With DFT-PBEsol, we obtain for half-Heusler TiNiSb an elastic constant C44 of 62.92 GPa, a Poisson's ratio (Hill average) of 0.302, a longitudinal speed of sound in a polycrystal of 5.481 km/s, a transverse speed of sound in a polycrystal of 2.920 km/s and an elastic Debye temperature of 378.6 K.
Calculations on AuIn2 [Fm-3m] (at 3 GPa) with DFT-PBEsol yield an elastic constant C44 of 27.91 GPa, a Poisson's ratio (Hill average) of 0.374, a longitudinal speed of sound in a polycrystal of 3.382 km/s, a transverse speed of sound in a polycrystal of 1.519 km/s and an elastic Debye temperature of 181.2 K. In experiments on AuIn2 (Fm-3m) at ambient pressure, the Debye temperature is 187 K.
With DFT-PBEsol, we obtain for rock-salt lanthanum monoselenide an elastic constant C44 of 16.62 GPa, a Drude plasma energy (mean over directions) of 5.511 eV, a resistivity times mean free path, ρλ (mean over directions) of 11.69 10⁻¹⁶ Ω m², a Poisson's ratio (Hill average) of 0.304, a longitudinal speed of sound in a polycrystal of 4.328 km/s and a transverse speed of sound in a polycrystal of 2.295 km/s.
With PET-OMat-S (machine-learned potential), we obtain for ordered Cd0.5Zn0.5S [P3m1, no. 156] an elastic constant C44 of 20.75 GPa.
Calculations on platinum (Pt) with DFT-r2SCAN yield an elastic constant C44 of 63.17 GPa, a Poisson's ratio (Hill average) of 0.406, a longitudinal speed of sound in a polycrystal of 4.040 km/s, a transverse speed of sound in a polycrystal of 1.611 km/s and an elastic Debye temperature of 218.9 K. When it is measured, the C44 is 77 GPa (fcc), the Poisson's ratio is 0.39, the longitudinal speed of sound is 4080 m/s (fcc, 293 K), the transverse speed of sound is 1730 m/s (293 K) and the Debye temperature is 225 K.
Calculations on elemental tantalum (Ta) [Im-3m, no. 229] with DFT-PBEsol yield an elastic constant C44 of 77.16 GPa, a Poisson's ratio (Hill average) of 0.349, a longitudinal speed of sound in a polycrystal of 4.226 km/s, a transverse speed of sound in a polycrystal of 2.036 km/s and an elastic Debye temperature of 261.4 K. Measurements on it find a C44 of 82 GPa (bcc, 300 K, adiabatic), a Poisson's ratio of 0.35 (bcc, soft annealed), a longitudinal speed of sound of 4240 m/s (293 K), a transverse speed of sound of 2036 m/s (293 K) and a Debye temperature of 245 K (bcc, calorimetric, approximate).
With DFT-PBEsol, we obtain for CsCl-type LuMg an elastic constant C44 of 50.34 GPa and a Poisson's ratio (Hill average) of 0.263.
Calculations on chalcopyrite-type zinc tin antimonide with DFT-PBE yield an elastic constant C44 of 29.04 GPa, a Poisson's ratio (Hill average) of 0.269, a longitudinal speed of sound in a polycrystal of 3.622 km/s, a transverse speed of sound in a polycrystal of 2.036 km/s and an elastic Debye temperature of 211.5 K. When it is measured, the longitudinal speed of sound is 4.03 km/s (corrected for porosity, at room temperature, by ultrasonic pulse echo, on a sintered polycrystal of 85% density), the transverse speed of sound is 2.3 km/s (corrected for porosity, at room temperature, by ultrasonic pulse echo, on a sintered polycrystal of 85% density) and the Debye temperature is 243 K (polycrystal, from elastic constants, from pulse-echo speeds of sound extrapolated to zero porosity).
Calculations on B2 ZrRu with DFT-r2SCAN yield an elastic constant C44 of 68.87 GPa, a Drude plasma energy (mean over directions) of 4.770 eV, a resistivity times mean free path, ρλ (mean over directions) of 17.51 10⁻¹⁶ Ω m², a Poisson's ratio (Hill average) of 0.301, a longitudinal speed of sound in a polycrystal of 5.800 km/s and a transverse speed of sound in a polycrystal of 3.095 km/s.
With DFT-PBE, we obtain for TiWMoNi [F-43m] an elastic constant C44 of 93.98 GPa, a Poisson's ratio (Hill average) of 0.349, a longitudinal speed of sound in a polycrystal of 5.329 km/s, a transverse speed of sound in a polycrystal of 2.566 km/s and an elastic Debye temperature of 350.0 K.
Calculations on hexagonal tantalum diboride with PET-OMAD-S (machine-learned potential) yield an elastic constant C44 of 222.2 GPa, a highest zone-centre vibration of the computed cell of 787.4 cm⁻¹, a Poisson's ratio (Hill average) of 0.223, a longitudinal speed of sound in a polycrystal of 6.415 km/s, a transverse speed of sound in a polycrystal of 3.829 km/s and an elastic Debye temperature of 605.9 K. In the lab, it shows a Debye temperature of 452 K (calorimetric, low temperature, acoustic modes only convention, low-temperature heat capacity).
With PET-MAD-S 1.6 (machine-learned potential), we obtain for WSiAs [P4/nmm] an elastic constant C44 of 101.7 GPa, a Poisson's ratio (Hill average) of 0.288, a longitudinal speed of sound in a polycrystal of 5.187 km/s, a transverse speed of sound in a polycrystal of 2.829 km/s and an elastic Debye temperature of 378.6 K.
With PET-OMAD-S (machine-learned potential), we obtain for ordered Zn0.5Hg0.5Se0.5Te0.5 [R3m, no. 160] an elastic constant C44 of 15.76 GPa, a Poisson's ratio (Hill average) of 0.348, a longitudinal speed of sound in a polycrystal of 3.137 km/s, a transverse speed of sound in a polycrystal of 1.514 km/s and an elastic Debye temperature of 166.2 K.
With PET-OMAD-S (machine-learned potential), we obtain for MoSi2-type Hf2Cu [I4/mmm] an elastic constant C44 of 67.46 GPa, a Poisson's ratio (Hill average) of 0.321, a longitudinal speed of sound in a polycrystal of 3.689 km/s, a transverse speed of sound in a polycrystal of 1.893 km/s and an elastic Debye temperature of 240.2 K.
With PET-OMAD-S (machine-learned potential), we obtain for ordered Sc0.5Al0.5N [R3m, no. 160] an elastic constant C44 of 41.87 GPa, a Poisson's ratio (Hill average) of 0.327, a longitudinal speed of sound in a polycrystal of 8.585 km/s, a transverse speed of sound in a polycrystal of 4.351 km/s and an elastic Debye temperature of 628.5 K.
Calculations on BAl3As4 [R3m, no. 160] with PET-OMAD-S (machine-learned potential) yield an elastic constant C44 of 35.63 GPa, a Poisson's ratio (Hill average) of 0.276, a Vickers hardness (empirical estimate) of 6.084 GPa, a longitudinal speed of sound in a polycrystal of 5.749 km/s, a transverse speed of sound in a polycrystal of 3.196 km/s and an elastic Debye temperature of 386.6 K.